Task: estimate the MACE-MPA-0 (machine-learned potential) result for NiPdFe3Mn3 (space group Cmcm).
Answer: volume 12.7 Å³/atom

Task: estimate the r2SCAN meta-GGA result for KAsH (space group C2/m).
Answer: hole mass (along b) 0.27 m_e, hole mass (at 20° from [10−1]) 0.90 m_e and hole mass (at 27° from [101]) 0.95 m_e

Task: estimate the MACE-MPA-0 (machine-learned potential) result for lead(II) telluride (space group Fm-3m) (cell parameters taken from InTe).
Answer: shear modulus (Hill average) 24.68 GPa, Young's modulus (Hill average) 66.37 GPa, elastic constant C11 163.5 GPa, elastic constant C12 25.01 GPa, elastic constant C44 10.23 GPa and Poisson's ratio (Hill average) 0.345
As measured, unstrained PbTe (Fm-3m) has a Young's modulus of 58 GPa, a C11 of 125.8 GPa (10 K, measured by Houston et al.) and a Poisson's ratio of 0.26. As measured, unstrained PbTe (rock salt, Fm-3m) has a shear modulus of 21.1 GPa (ultrasonic sound velocity) and a C44 of 13 GPa (300 K). As measured, unstrained PbTe (Fm-3m) has a C12 of 7 GPa (single crystal, 300 K).

Q: What does r2SCAN meta-GGA give for PtNb (space group Amm2)?
A: The computed band gap is 0.00 eV.
As measured, PtNb (phase not stated) has a band gap of 0 eV (a metal, no gap).

Task: estimate the PET-OMat-S (machine-learned potential) result for Zr2Ti2B3 (space group C2/m).
Answer: volume 14.9 Å³/atom

Q: What does rVV10 give for Pd6Zn2B (space group Fm-3m)?
A: The density of states within about 0.2 eV of the Fermi level is 0.503 states/eV per atom.

Task: estimate the r2SCAN+rVV10 result for Pmc21 AlInN2(110) [wurtzite (10-10)] on R-3m RbErS2(0001).
Answer: work of separation 0.34 J/m², shortest distance across 3.04 Å and interface dipole 2.04 eV

Task: estimate the HSE06+D3(BJ) result for Ag2TeCl6 (space group R-3) (-1% biaxial strain in the (11-20) plane).
Answer: computed smallest direct gap 3.575 eV

Task: estimate the HSE06 hybrid DFT result for VBaN2 (space group Cmce).
Answer: computed band gap 1.19 eV

Task: estimate the r2SCAN meta-GGA result for WV (space group Pm-3m).
Answer: mean Bader charge (V) 0.73 e and mean Bader charge (W) -0.73 e

Task: estimate the r2SCAN meta-GGA result for RhMoZr6 (space group I4/mmm).
Answer: colour CIELAB (L*) 81, colour CIELAB (a*) -2, colour CIELAB (b*) 1 and colour CIELAB (C*) 2

Task: estimate the DFT (PBEsol) result for Ni4Pt3 (space group R3) (remark: without LO-TO splitting).
Answer: highest zone-center phonon frequency 234 cm-1